tetragonal Co8Cr (#139) (ε_[100] = +0.8%, uniaxial) was studied in PBEsol+DMFT, where its electronic specific heat coefficient Cel/T equals 71.739 mJ/(mol K²).
Within r²SCAN, tetragonal Mg3Rh4Ti (#123) is found to have a ΔE_hull of 1 meV/atom, a cohesion energy of 4.64 eV atom⁻¹, a total DOS at the Fermi energy of 0.37 per eV per atom, a γ_band of 6.96 mJ/(mol K²) and a mass per unit volume of 7.57 g/cm^3.
Within PBEsol+DMFT, 1T-vanadium diselenide (VSe2) (#164) (at 0.5 gigapascals) is found to have an electronic specific heat coefficient Cel/T of 11.631 mJ/(mol K²).
Within r²SCAN, ScTiAl (P63/mmc) is found to have a ΔE_hull of 61 meV/atom, a cohesion energy of 4.40 eV atom⁻¹, a total DOS at the Fermi energy of 0.44 per eV per atom, a γ_band of 3.09 mJ/(mol K²) and a mass per unit volume of 3.50 g/cm^3.
PdBi (P63/mmc) was studied in PBEsol + spin-orbit coupling, where its superconducting gap Δ equals 0.055 meV, its λL equals 40 nm, its SC coherence length (ξ) equals 2100 nm, its γ (with electron-phonon mass enhancement) equals 3.5 mJ/(K² mol of formula units), its density of states at the Fermi level for both spins equals 0.50 per eV per atom and its plasma frequency ωp equals 6.0 eV. As measured, PdBi (α, P21) has a Sommerfeld coefficient of 4 mJ/(mol K²) (single crystal).
Within r²SCAN, body-centered cubic aluminum (Al) is found to have a ΔE_hull of 114 meV/atom, a cohesion energy of 3.48 eV atom⁻¹, a total DOS at the Fermi energy of 0.39 per eV per atom, a γ_band of 0.91 mJ/(mol K²) and a mass per unit volume of 2.76 g/cm^3. Measurements on Al (Fm-3m) find a Sommerfeld coefficient of 1.35 mJ/(mol K²) (from the low-temperature heat capacity). Measurements on Al (fcc, Fm-3m) find a cohesive energy of 326 kJ/mol (heat of atomization). Measurements on Al (phase not stated) find a density of 2.7 g/cm³ (293 K, cubic).
orthorhombic GaRh3Zn3 (#65) was studied in r²SCAN, where its ΔE_hull equals 64 meV/atom, its cohesion energy equals 3.87 eV atom⁻¹, its total DOS at the Fermi energy equals 0.27 per eV per atom, its γ_band equals 4.41 mJ/(mol K²) and its mass per unit volume equals 9.35 g/cm^3.
monoclinic Al8Pt3Sc3 (#12) was studied in r²SCAN, where its ΔE_hull equals 71 meV/atom, its cohesion energy equals 5.01 eV atom⁻¹, its total DOS at the Fermi energy equals 0.34 per eV per atom, its γ_band equals 11.1 mJ/(mol K²), its mass per unit volume equals 6.58 g/cm^3 and its E_form (SOC) equals -0.869 eV atom⁻¹.
Within r²SCAN, monoclinic C2NbY2 (#15) is found to have a ΔE_hull of 0.0 meV/atom, a cohesion energy of 6.52 eV atom⁻¹, a total DOS at the Fermi energy of 0.41 per eV per atom, a γ_band of 4.85 mJ/(mol K²) and a mass per unit volume of 5.60 g/cm^3.
amorphous B45Si32Zr23 oxynitride with 20% N was studied in r²SCAN+rVV10 (remark: a learned potential made the glass), where its vibrational entropy (300 K) equals 1.67 k_B per atom and its E_ZPE equals 108 meV/atom.
Mg3CuSi2 (Pnma) was studied in r²SCAN, where its ΔE_hull equals 111 meV/atom, its cohesion energy equals 3.15 eV atom⁻¹, its total DOS at the Fermi energy equals 0.34 per eV per atom, its γ_band equals 4.74 mJ/(mol K²) and its mass per unit volume equals 2.93 g/cm^3.
trigonal C3In2N3Zr8 (#164) was studied in r²SCAN, where its ΔE_hull equals 31 meV/atom, its cohesion energy equals 6.73 eV atom⁻¹, its total DOS at the Fermi energy equals 0.25 per eV per atom, its γ_band equals 9.3 mJ/(mol K²) and its mass per unit volume equals 7.06 g/cm^3.
Within r²SCAN, tetragonal CeCo9Ga4 (#140) is found to have a ΔE_hull of 43 meV/atom, a cohesion energy of 4.30 eV atom⁻¹, a total DOS at the Fermi energy of 1.01 per eV per atom, a γ_band of 33.3 mJ/(mol K²) and a mass per unit volume of 8.44 g/cm^3.
The (110) surface of HfCoNiGa (F-43m) (8.5 Å film) was studied in PBEsol+DMFT, where its electronic specific heat coefficient Cel/T equals 11.632 mJ/(mol K²).
Within r²SCAN, Ca6Tl5Sn (Cmmm) is found to have a ΔE_hull of 9 meV/atom, a cohesion energy of 2.74 eV atom⁻¹, a total DOS at the Fermi energy of 0.46 per eV per atom, a γ_band of 13.0 mJ/(mol K²), a mass per unit volume of 6.66 g/cm^3 and an E_form (SOC) of -0.599 eV atom⁻¹.
VPtGa (Cmcm) (-1.5% uniaxial strain along [010]) was studied in PBEsol+DMFT, where its electronic specific heat coefficient Cel/T equals 15.846 mJ/(mol K²).
Within r²SCAN+U, tetragonal Ba2FMnO3 (#129) is found to have a Cv (T = 50 K) of 35.0 J/(mol K), a Cv (T = 100 K) of 84.7 J/(mol K), a Cv (T = 200 K) of 135.8 J/(mol K), a Cv (T = 298 K) of 154.7 J/(mol K), a Cv (T = 600 K) of 169.4 J/(mol K) and a Cv (T = 1000 K) of 172.9 J/(mol K).
tetragonal MoNi9Zn2 (#123) was studied in r²SCAN, where its ΔE_hull equals 5 meV/atom, its cohesion energy equals 4.31 eV atom⁻¹, its total DOS at the Fermi energy equals 0.50 per eV per atom, its γ_band equals 14.0 mJ/(mol K²) and its mass per unit volume equals 9.35 g/cm^3.
Within r²SCAN+rVV10, orthorhombic AsBaS3 (#33) is found to have a ΔE_hull of 100 meV/atom, a cohesion energy of 3.99 eV atom⁻¹, a total DOS at the Fermi energy of 0.16 per eV per atom, a γ_band of 1.90 mJ/(mol K²) and a mass per unit volume of 3.90 g/cm^3.
Within harmonic phonons (r²SCAN, with PBEsol+U's Born charges), orthorhombic Cu3Mo2O9 (#62) is found to have an upper-to-lower edge frequency ratio of the lowest phonon band gap (r2SCAN, 1 if no gap) of 1.1, a zero-point energy (ZPE) calculated with r2SCAN of 67.3 meV/atom, a vibrational entropy S_vib at 298 K (r2SCAN) of 316 J/(mol K) and a r2SCAN harmonic phonon heat capacity at 298 K of 265 J/(mol K).
Within r²SCAN, orthorhombic Ca2Ir5Si4 (#69) is found to have a ΔE_hull of 96 meV/atom, a cohesion energy of 6.18 eV atom⁻¹, a total DOS at the Fermi energy of 0.40 per eV per atom, a γ_band of 10.3 mJ/(mol K²), a mass per unit volume of 10.08 g/cm^3 and an E_form (SOC) of -0.840 eV atom⁻¹.
Within r²SCAN+rVV10, orthorhombic CaMgP2Sr (#36) is found to have a Cv (T = 50 K) of 26.0 J/(mol K), a Cv (T = 100 K) of 67.0 J/(mol K), a Cv (T = 200 K) of 103.0 J/(mol K), a Cv (T = 298 K) of 114.0 J/(mol K), a Cv (T = 600 K) of 122.0 J/(mol K) and a Cv (T = 1000 K) of 123.5 J/(mol K).
Within r²SCAN, tetragonal Ir5Sn7 (#107) is found to have a vibrational entropy S_vib at T = 50 K of 59 J/(mol K), a vibrational entropy S_vib at T = 100 K of 179 J/(mol K), a vibrational entropy S_vib at T = 200 K of 354 J/(mol K), a vibrational entropy S_vib at T = 298 K of 467 J/(mol K), a vibrational entropy S_vib at T = 600 K of 672 J/(mol K) and a vibrational entropy S_vib at T = 1000 K of 823 J/(mol K).
orthorhombic InN5Zr3 (#63) was studied in PET-MAD, harmonic, at constant volume, on a structure that the potential relaxed and DFT didn't, where its harmonic heat capacity at 298 K by a learned potential equals 173.7 J/(mol K).
orthorhombic HfIr (#63) was studied in r²SCAN, where its ΔE_hull equals 0.0 meV/atom, its cohesion energy equals 7.80 eV atom⁻¹, its total DOS at the Fermi energy equals 0.31 per eV per atom, its γ_band equals 1.46 mJ/(mol K²), its mass per unit volume equals 17.26 g/cm^3 and its E_form (SOC) equals -1.051 eV atom⁻¹. Experimentally, HfIr (phase not stated) has a formation enthalpy of -196.1 kJ/mol (crystal structure not reported).
Within PBEsol+DMFT, the (110) face of tetragonal Ni4Pd (#87) (12.0 Å thick layer) is found to have an electronic specific heat coefficient Cel/T of 124.25 mJ/(mol K²).
Within r²SCAN+rVV10, monoclinic CIY (#12) is found to have a ΔE_hull of 0.0 meV/atom, a cohesion energy of 5.56 eV atom⁻¹, a total DOS at the Fermi energy of 0.33 per eV per atom, a γ_band of 2.34 mJ/(mol K²), a mass per unit volume of 5.14 g/cm^3 and an E_form (SOC) of -1.054 eV atom⁻¹.
Within PBEsol+DMFT, trigonal AgAuCoSn2 (#156) is found to have an electronic specific heat coefficient Cel/T of 8.200 mJ/(mol K²).
tetragonal FeGa2Rh9 (#123) was studied in r²SCAN, where its ΔE_hull equals 76 meV/atom, its cohesion energy equals 5.17 eV atom⁻¹, its total DOS at the Fermi energy equals 0.92 per eV per atom, its γ_band equals 25.9 mJ/(mol K²) and its mass per unit volume equals 11.36 g/cm^3.
Within GGA-PBEsol, cubic Ag3AuIn8 (#221) is found to have a mean linear expansion coefficient α at room temperature of 20.67 ×10⁻⁶ K⁻¹, a Gruneisen gamma at room temperature of 2.081, a constant-pressure heat capacity at room temperature of 308.0 J/(mol K) and a 298.15 K entropy of 564.2 J/(mol K).
Within r²SCAN, Cu3Au-type MnNi3 is found to have a vibrational entropy S_vib at T = 50 K of 4.0 J/(mol K), a vibrational entropy S_vib at T = 100 K of 24.4 J/(mol K), a vibrational entropy S_vib at T = 200 K of 70.8 J/(mol K), a vibrational entropy S_vib at T = 298 K of 105.6 J/(mol K), a vibrational entropy S_vib at T = 600 K of 172.0 J/(mol K) and a vibrational entropy S_vib at T = 1000 K of 222.0 J/(mol K).
Within r²SCAN, Pd6Cu2Sb (C2/m) is found to have a ΔE_hull of 67 meV/atom, a cohesion energy of 4.07 eV atom⁻¹, a total DOS at the Fermi energy of 0.44 per eV per atom, a γ_band of 9.27 mJ/(mol K²), a mass per unit volume of 10.99 g/cm^3 and an E_form (SOC) of -0.183 eV atom⁻¹.